1. Ti₂Ru₄Ga₃ (space group P3̄m1, #164): r2SCAN computed E_g 0.00 eV
2. Ga₃Al₂N₄P (space group R3m, #160): PBEsol lowest zone-center optical phonon frequency (negative if imaginary) 63.78 cm-1
3. Co₃Ir (space group Pmmm, #47): r2SCAN unscreened Drude ħω_p 6.33 eV, lowest unscreened intraband plasma energy over electric-field directions 5.86 eV, ħω of the lowest plasmon 20.93 eV, localised surface plasmon Q factor (−ε_1/ε_2) for 633 nm light 0.32, solar absorptance α_s (opaque) 31 %, luminous transmittance T_lum for a 10 nm thin film 18 %
4. Ni₁₁CuSn₂Te₄ (space group P4mm, #99): PBEsol net magnetic moment μ 0.00 μB per atom
5. CsTlTeSe3 (space group Cmcm): r2SCAN+rVV10 mean Bader atomic volume of cesium 40.3 Å3, mean Bader atomic volume of thallium 34.8 Å3, mean Bader atomic volume of tellurium 27.7 Å3, mean Bader atomic volume of selenium 41.3 Å3
6. Pd₄Pt₅In₄ (space group I4/m, #87): r2SCAN D(E_F) with spin-orbit interaction 0.39 per eV per atom
7. Zr₆C₄As (space group Cmcm, #63): r2SCAN real permittivity ε′ at 633 nm 5.3, imaginary part of the dielectric function at 633 nm 15
8. ErSb(100) (Fm3̄m)/CdS(101̄0) (P6₃mc) Schottky contact: r2SCAN+rVV10 with HSE06 band edges (remark: this method failed a lab check: a barrier's change between two metals on one substrate; 4f levels left out) φ_Bn 0.257 eV, φ_Bp 1.93 eV
9. SrCa₂IrO₅ (space group Immm, #71): r2SCAN elastic tensor component C11 374 GPa, elastic tensor component C12 43.5 GPa, elastic tensor component C13 68.4 GPa, elastic tensor component C22 234 GPa, elastic tensor component C23 86.4 GPa, elastic tensor component C33 264 GPa
10. YSi₃ (space group I4/mmm, #139): r2SCAN reflectance at 450 nm 61 %, reflectance at 550 nm 61 %, reflectance at 633 nm 63 %, reflectance at 650 nm 63 %
11. TlCdSnCl₅ (space group C2/c, #15): r2SCAN+rVV10 avg. Bader charge (Tl) 0.78 e, avg. Bader charge (Cd) 1.17 e, avg. Bader charge (Sn) 1.36 e, avg. Bader charge (Cl) -0.66 e
12. Cs2CaZn2O4 (space group C2/m): r2SCAN enthalpy of formation -1.84 eV per atom
13. CoSn₂(3 1 2) slab (space group I4/mcm, #140): r2SCAN surface energy 0.79 J m⁻²
14. NaH2AsO4·H2O (space group P21/m): r2SCAN+rVV10 one-dimensional rms displacement of Na atoms at 298 K 0.141 Å, one-dimensional rms displacement of H atoms at 298 K 0.174 Å, one-dimensional rms displacement of As atoms at 298 K 0.105 Å, one-dimensional rms displacement of O atoms at 298 K 0.135 Å
15. PtGa₂TiO₆ (space group P2/m, #10), without spin polarization: r2SCAN cell volume per atom 11.2 Å^3/atom
16. ZrSnS₃ (space group Pnma, #62), Va_Sn defect, Δμ at the growth limit of lowest defect ΔH_f: r2SCAN+rVV10 with HSE06 band edges (remark: further charges may be stable) formation energy for E_F in the middle of the band gap 1.24 eV
17. Li₂AlF₅ (space group Cmcm, #63): r2SCAN CBM effective mass 0.68 m0
18. D019 WIr₃: AM05 cell volume per atom 14.2 Å^3/atom [experiment: volume 14.35 Å³/atom (diffraction)]
19. NaRhF6 (space group R-3): r2SCAN+SOC largest on-site spin moment 1.233 μ_B, maximum absolute local orbital moment 0.006 μ_B
20. Mn₂₃FeO₃₂ (space group P1̄, #2): r2SCAN+U avg. Bader charge (Mn) 1.71 e, avg. Bader charge (Fe) 1.88 e, avg. Bader charge (O) -1.29 e
21. CaZnSeTe (space group R3m, #160): evGW0@r2SCAN computed min. direct gap 1.591 eV
22. V4GaGeC2 (space group P-6m2): MACE-MPA-0 (machine-learned potential) lowest zone-center optical phonon frequency (negative if imaginary) 92.12 cm-1
23. SrNbNO₂ (space group Ima2, #46): HSE06 computed min. direct gap 2.782 eV [experiment: SrNbNO2 (alloy, I4/mcm): band gap 1.9 eV (optical absorption edge)]
24. Ba3NiTe4 (space group Pmmm): r2SCAN (remark: the magnetic order is undecided) max. atomic moment 0.55 μ_B, saturation magnetization 0.02 T, modulus of the electron spin polarization P(E_F) 43 %, lowest energy among non-FM spin configurations, referenced to FM 1 meV per magnetic atom